DFT results

| Formula | Space group | System | Theory | Remark | Result | experiment |
|---|---|---|---|---|---|---|
| FeNb2O6 | P42/mnm | - | r²SCAN+U shifted to the HSE06 gap | - | calculated energy difference ΔE (absorption onset minus band gap) 0.49 eV; photon energy hν at the 10 per micron onset of direct absorption 3.02 eV; optical absorption coefficient for vertical transitions at a wavelength of 589 nm 0.34 per μm; ideal solar cell efficiency for a 0.5 μm thick absorber with direct absorption only 14.4 % | - |
| Y5Rh2Bi | I4/mcm, #140 | - | r2SCAN | - | n(Y 4d) per atom summed over filled states 2.0; DOS-weighted average of E − EF over occupied Y 4d states -1.96 eV; n(Rh 4d) per atom summed over filled states 8.4; DOS-weighted average of E − EF over occupied Rh 4d states -2.52 eV; n(Bi 6s) per atom summed over filled states 1.6; DOS-weighted average of E − EF over occupied Bi 6s states -11.41 eV | - |
| La2SiO5 | P21/c, #14 | holes | r²SCAN with spin–orbit coupling | The holes are so heavy that they may hop rather than move in bands, which the calculation assumes | highest power factor normalised by the relaxation time at 300 K 15 ×10¹⁰ W/(m K² s); highest power factor normalised by the relaxation time at 600 K 17 ×10¹⁰ W/(m K² s); highest power factor normalised by the relaxation time at 900 K 16 ×10¹⁰ W/(m K² s) | - |
| MgCu2SiSeTe3 | Cm, #8 | - | r2SCAN | - | lowest zone-center optical phonon frequency (negative if imaginary) 52.82 1/cm | - |
| (0001)-oriented SrCa3Al8 surface | R3m, #160 | terminated by a half-occupied layer of Al over Sr and, on the other side, terminated by a half-occupied layer of Al over Ca and 3 Al | r2SCAN | - | avg. surface energy γs 0.88 J/m2; mean direction-averaged surface stress (tensile positive) 1.5 N/m | - |
| HgNi | Pm-3m, #221 | -2.25% biaxial strain in the (001) plane | WC | - | cell volume per atom 14.5 A^3/atom | unstrained HgNi (P4/mmm): volume 13.99 Å³/atom (diffraction) |
| La2RhIr3As4 | P-4m2, #115 | - | r2SCAN | - | n(Ir 5d) per atom summed over filled states 7.9; DOS-weighted average of E − EF over occupied Ir 5d states -3.23 eV; n(As 4s) per atom summed over filled states 1.5; DOS-weighted average of E − EF over occupied As 4s states -12.16 eV; n(As 4p) per atom summed over filled states 3.4; DOS-weighted average of E − EF over occupied As 4p states -4.65 eV | - |
| Sr2MgZn6 | P-3m1, #164 | - | r2SCAN | - | real dielectric function ε1(633 nm) -18; imaginary part of the dielectric function at 633 nm 13 | - |
| alpha-NaHg | - | at 2 GPa | PBEsol | - | cell volume per atom 22.4 A^3/atom | NaHg (Cmcm) at ambient pressure: volume 25.26 Å³/atom (diffraction) |
| AlRhO3 | P63/mmc, #194 | - | r2SCAN | - | E_f -2.08 eV/atom | - |
| C4H5CuN2S3 | P21/c, #14 | - | r²SCAN+rVV10 | - | electron effective mass along a direction 8° from [001] 2.6 mₑ; me* along b 5.9 mₑ; electron effective mass at 8° from the normal to the bc plane 18 mₑ | - |
| (111)-oriented spiroffite-type Co2Te3O8 surface | - | - | r2SCAN | - | Ead of H2O on a metal(loid) cation -0.86 eV; Ead of CO on a metal(loid) cation -0.85 eV; adsorption energy difference (CO minus H2O) at a metal or metalloid cation site 0.01 eV | - |
| (0001)-oriented KNbS2 surface | P63/mmc, #194 | terminated by a half-occupied layer of K over S | r2SCAN | - | surface energy σ 0.56 J/m2 | - |
| TaPt6Cu | P4/mmm, #123 | - | r2SCAN | - | volume-normalized absorption cross section of a small nanosphere in water (400–700 nm) 9.0 μm²/μm³; volume-normalized absorption cross section of a small nanosphere in water (700–1350 nm) 3.3 μm²/μm³ | - |
| Na2BaCrO5 | I4/mcm, #140 | - | r2SCAN | the magnetic order is undecided | magnetic moment 0.00 μB/atom | - |
| CaP2O4 | I4/mmm, #139 | - | SevenNet-0 (machine-learned potential) | - | cell volume per atom 13.1 A^3/atom | - |